Simulation summary

PBE0 run on Sr2Sm2Zr3F22 (C2/m) (remark: 4f levels left out) finished: calculated E_gap = 9.07 eV
r²SCAN run on K2Ti4O9 (C2/m) finished: calculated E_gap = 3.57 eV; vs experimental value: band gap 3.54 eV (optical absorption edge)
PBEsol+SOC run on tetragonal rutile SnO2, (001) in-plane biaxial strain of -1.5%, no out-of-plane cell relaxation finished: calculated E_gap = 1.20 eV; vs experimental value: SnO2 (P42/mnm): band gap 3.7 eV (n-type)
GW (G0W0 from PBE) run on Ge2Bi2Te5 (Cm) finished: calculated E_gap = 0.43 eV
HSE run on La2FePtO6 (C2/m) finished: calculated E_gap = 1.05 eV
r²SCAN run on Li3AlP2 (I-42d) finished: calculated E_gap = 1.84 eV; vs experimental value: Li3AlP2 (Cmce): band gap 2.45 eV (powder, UV-Vis reflectance)
HSE run on zinc-blende GaP (F-43m) finished: calculated E_gap = 2.28 eV; vs experimental value: band gap 2.2 eV
GGA-PBE run on chalcopyrite ZnGeP2 (I-42d) finished: calculated E_gap = 1.22 eV; vs experimental value: band gap 2.2 eV
r²SCAN run on CeNi2As2 (I4/mmm) finished: calculated E_gap = 0.00 eV
r2SCAN+U run on weberite Na2NiCrF7 finished: calculated E_gap = 4.00 eV
PBE0 run on CuAu-ordered Ga2AsP finished: calculated E_gap = 2.39 eV; vs experimental value: Ga2AsP (alloy, F-43m): band gap 2.0 eV (300 K)
r²SCAN run on antifluorite Na2S (Fm-3m) finished: calculated E_gap = 3.14 eV
HSE run on BaTi2SnO6 (R3m) finished: calculated E_gap = 2.60 eV
GW (G0W0 from PBEsol) run on AlAs, (111) biaxial strain, ε = -2% finished: calculated E_gap = 1.81 eV; vs experimental value: unstrained AlAs (zinc blende, F-43m): band gap 2.2 eV (300 K)
HSE run on Li4UO5 (I4/m) finished: calculated E_gap = 4.03 eV
GW (G0W0 from r2SCAN) run on BePO3F (R3), start: r²SCAN finished: calculated E_gap = 10.66 eV
r²SCAN run on NaLi2AlF6 (R3) finished: calculated E_gap = 8.76 eV
GW (G0W0 from r2SCAN) run on zinc-blende ZnSe (F-43m), start: r²SCAN finished: calculated E_gap = 2.78 eV; vs experimental value: band gap 2.67 eV (zincblende)
r²SCAN run on InAs (remark: doubtful: the gap is so narrow that the bands may be crossed or inverted) finished: calculated E_gap = 0.12 eV; vs experimental value: band gap 0.36 eV (zinc blende)
GGA-PBE run on NaGd2CuS4 (R3m) finished: calculated E_gap = 1.07 eV
GGA-PBE run on GaAl2AsP2 (P3m1) finished: calculated E_gap = 1.45 eV
HSE run on CuAlCl4 (P-42c) finished: calculated E_gap = 4.47 eV; vs experimental value: optical gap 4.3 eV (powder, diffuse reflectance edge)
r²SCAN run on LiNpSiO5 (Cc) finished: calculated E_gap = 0.97 eV
r²SCAN run on ScGaC (Cmcm) finished: calculated E_gap = 0.00 eV
GGA-PBEsol run on (0001) WPb2 surface (P6222), thickness t = 12.6 Å finished: calculated E_gap = 0.00 eV
DFT-LDA run on VFeSb (F-43m), on the lattice of NbFeSb finished: calculated E_gap = 0.28 eV
HSE run on Li3NbO4 (P-1) finished: calculated E_gap = 5.94 eV
GW (G0W0 from PBE) run on AlN, +2.4% [1-100] uniaxial strain, lateral dimensions fixed finished: calculated E_gap = 5.63 eV; vs experimental value: unstrained AlN (wurtzite, P63mc): band gap 6.2 eV (298 K)
GGA-PBE run on MgMnGe2N4 (Cm) (remark: not the ground state) finished: calculated E_gap = 0.00 eV
HSE run on LiOH (Ama2) finished: calculated E_gap = 6.61 eV
HSE run on EuCrO2 (P4/mmm) finished: calculated E_gap = 0.09 eV
PBE0@PBE run on AlBNP (R3m), under +1.5% shear between [1-100] and [0001] finished: calculated E_gap = 2.06 eV